DFT results

According to r2SCAN shifted to the HSE06 gap, Li2IrCuH6 (P-3m1) has a no(589 nm) of 1.99 and a refractive index along the c axis at 589 nm of 2.27.

At the r2SCANh level, Hf2Au (I4/mmm) shows a formation energy per atom of -0.47 eV atom⁻¹.

At the DFT-r2SCAN level, Nb2MoRh9 (P4/mmm) shows a ρλ figure of merit along the worst transport axis of 12.0 ×10⁻¹⁶ Ω m².

At the r2SCAN+rVV10 level, CaY2Se4 (Imma) (at 300 K) shows an a-axis phonon thermal conductivity κph of 5.5 W m⁻¹ K⁻¹, a LTC along the b-axis of 4.0 W m⁻¹ K⁻¹ and a c-axis phonon thermal conductivity kph of 4.4 W m⁻¹ K⁻¹.

At the r2SCAN+U level, YCrSeO6 (P-31c) shows an Y root mean square displacement (1D RMSD) at 0 K of 0.036 Å, a Cr root mean square displacement (1D RMSD) at 0 K of 0.036 Å, a Se root mean square displacement (1D RMSD) at 0 K of 0.031 Å and an O root mean square displacement (1D RMSD) at 0 K of 0.053 Å.

At the DFT-r2SCAN level, NaMnTeO6 (P-31c) shows an E_hull of 102 meV/atom, an energy of cohesion of 4.04 eV atom⁻¹, a mass per unit volume of 4.45 g/cm^3 and a SOC-corrected formation energy of -1.410 eV atom⁻¹.

According to DFT-r2SCAN, Zr4CoAu (P4/mcc) has an unscreened plasma energy of the conduction electrons of 2.04 eV, a lowest bare plasma energy over all polarisations of 1.96 eV, a lowest plasmon energy ħω_pl of 15.46 eV, a −Re(ε)/Im(ε) at a wavelength of 633 nm of 0.37, an αs (opaque sample) of 36 % and a T_vis of a 10 nm film of 25 %.

According to PET-OMat-S (machine-learned potential), SrLiZn (P4/nmm) has a formation energy per atom of -0.14 eV atom⁻¹.

At the r2SCAN with the coupling to phonons level, In4O (P-3m1) (spin-orbit: if heavy) shows a Sommerfeld coefficient γ (r2SCAN, SOC-corrected where applicable) of 6.99 mJ/(mol K²).

According to r2SCAN+rVV10, Nd2(CN2)NCl (Cmmm) has a mass per unit volume of 5.25 g/cm^3 and an energy above the convex hull of competing phases of -48 meV/atom.

At the DFT-PBEsol level, MgTiN2 (R-3m) shows a calculated band gap of 0.29 eV.

At the r2SCAN+rVV10 level, Rb2K3US6 (C2/m) shows a density of states at the Fermi energy including spin-orbit interaction of 0.64 per eV per atom.

At the r2SCAN+rVV10 level, an isolated Ag solute atom in monoclinic MoTe2 (remark: it replaces Te; with a chemical potential of -0.29 eV for the replaced atom) shows a heat of solution with respect to the pure elemental solute of 1.33 eV.

According to DFT-r2SCAN, Y2RhGa3 (P6_3/mmc) has a magnetic moment of 0.06 μ_B/atom.

At the DFT-r2SCAN level, TaRh2 (Pnma) shows a number of electrons in occupied 5d states per Ta atom of 3.7, an EF-referenced center of mass of the occupied Ta 5d partial DOS of -3.59 eV, a number of electrons in occupied 4d states per Rh atom of 8.3 and an EF-referenced center of mass of the occupied Rh 4d partial DOS of -3.19 eV.

According to r2SCAN+U+rVV10, Zn-kapellasite (Cu3Zn(OH)6Cl2) has a cell volume per atom of 10.7 Å^3/atom. In the lab, Cu3Zn(OH)6Cl2 (R-3m) shows a volume of 10.54 Å³/atom (diffraction).

According to r2SCAN+U, CaNiO(AsO4) (P2_12_12_1) has a conduction-band effective mass along a of 0.62 m₀, an electron effective mass me* along the c direction of 0.87 m₀ and an electron mass parallel to the b-axis of 1.3 m₀.

According to DFT-r2SCAN, L21 Co2TiGe(3 3 1) surface has a workfunction of 3.90 eV.

At the r2SCAN+D3(BJ) level, Zn2Cd3Te5 (I-4m2) shows a formation energy per atom of -0.51 eV atom⁻¹.

According to r2SCAN, against HSE06's band edges, an interstitial H atom (H_i) in CdAlSbTe (R3m) has a donor CTL below the CB minimum of 0.72 eV, an acceptor level above the VBM of 0.96 eV, a deepest defect level measured from the nearest band edge of 0.72 eV and a defect formation energy of interstitial hydrogen in the +1 charge state for EF at the top of the valence band of 0.91 eV.

According to DFT-r2SCAN, CsLiCa2Re2O10 (P2_1) has a magnetic moment of 0.00 μ_B/atom.

At the DFT-r2SCAN level, Pd2AuIn (Fm-3m) shows a density of states at the Fermi level of 0.36 per eV per atom.

According to PBEsol+DMFT, Nb4In3 (I4/mmm) (on the lattice of Nb4Al3) has a largest persistent d-electron local moment in the paramagnet of 0.137 μ_B, a maximum instantaneous local moment of a d shell of 1.745 μ_B and a quasiparticle mass renormalization of 1.100.

According to DFT-PBEsol, CaTl2Se2O8 (R-3m) (on the lattice of SrTl2Se2O8) has a calculated Eg^dir of 3.669 eV.

According to DFT-HSE06, Y2RhIrGe2 (Pmc2_1) has a calculated band gap of 0.00 eV.

At the DFT-r2SCAN level, Ta2Cu (I4/mmm) shows a ρλ figure of merit along the worst transport axis of 15.3 ×10⁻¹⁶ Ω m².

According to DFT-r2SCAN, Ba2Ga4SnGe3 (P-4m2) has a PDOS(EF) of barium 5d orbitals per eV per atom of Ba of 0.29, a PDOS(EF) of gallium 4s orbitals per eV per atom of Ga of 0.086, a PDOS(EF) of gallium 4p orbitals per eV per atom of Ga of 0.25, a PDOS(EF) of tin 5s orbitals per eV per atom of Sn of 0.057, a PDOS(EF) of tin 5p orbitals per eV per atom of Sn of 0.31 and a PDOS(EF) of germanium 4s orbitals per eV per atom of Ge of 0.048.

According to r2SCAN+rVV10, EuAl2Te4 (P4/nbm) has an average QTAIM charge of Eu of 1.44 e, an average QTAIM charge of Al of 1.99 e and an average QTAIM charge of Te of -1.36 e.

At the DFT-HSE06 level, YRh2IrC (P4/mmm) shows a calculated band gap in the presence of spin-orbit coupling of 0.00 eV.

According to PET-OMat-S (machine-learned potential), TaMo3Au2 (Amm2) has a formation energy per atom of 0.07 eV atom⁻¹.

At the r2SCAN+rVV10 level, Tl3HoSb2Se6 (C2/m) shows an n-type DOS effective mass of 0.25 m₀, an effective conduction band density of states (300 K) of 3.2e+18 cm^-3, a gap to the next-higher conduction band of 0.80 eV, an effective mass (holes) of 1.0 m₀, a DOS effective mass m*_DOS (holes) of 1.2 m₀ and a NV (300 K) of 3.3e+19 cm^-3.

According to DFT-PBEsol, Ca2Pd3Si (R-3m) has a lowest optical-branch frequency at the BZ center (negative for an imaginary mode) of 85.31 cm^-1.